r2SCAN+rVV10 run on orthorhombic Cs₂NiTe₂ [Immm] finished: net magnetization = 0.00 μB/atom
r2SCAN+rVV10 run on tetragonal BGaHgS₄ [I4̄] finished: mass per unit volume = 5.06 g/cm³, E_compound − E_competing phases = 11 meV per atom, crystal binding energy relative to isolated atoms = 3.73 eV per atom
r2SCAN meta-GGA run on tetragonal Al₂IrTi [I4̄m2], same cell size and shape as TiAgAl₂ finished: product of resistivity and electron mean free path in the ab plane = 24.64 10⁻¹⁶ Ω m², ρ0λ along c = 7.462 10⁻¹⁶ Ω m²
harmonic phonons (r2SCAN+U, with PBE+U's Born charges) run on rock-salt nickelous oxide finished: lowest q = 0 optical phonon wavenumber at the r2SCAN+U level (negative for an unstable mode) = 380 cm⁻¹, ω_max(Γ) (r2SCAN+U, no LO-TO splitting) = 395 cm⁻¹, minimum phonon frequency over cell-doubling q-points calculated with r2SCAN+U (negative values indicate imaginary modes) = 182 cm⁻¹, largest imaginary phonon frequency (r2SCAN+U, reported as negative, 0 if none) = 0 cm⁻¹, maximum phonon frequency (r2SCAN+U) = 588 cm⁻¹, average phonon frequency (r2SCAN+U) = 325 cm⁻¹; vs experiment: highest zone-centre phonon 399 cm⁻¹ (at room temperature, by infrared reflectivity, on a single crystal)
MACE-MPA-0 (machine-learned potential) run on cristobalite-type BPO4 [I-4] finished: volume per atom = 11.1 Å³/atom; vs experiment: volume 10.38 Å³/atom (diffraction)
HSE06 hybrid DFT run on Mg2SnO4 [Cmmm] finished: volume per atom = 11.6 Å³/atom
r2SCAN+rVV10 run on triclinic Br₂PdTe [P1̄] finished: net magnetization = 0.00 μB/atom
r2SCAN, of the electrons alone run on tetragonal CdCsCuS₂ [I4̄m2] finished: optical birefringence = 0.218, index of refraction = 2.263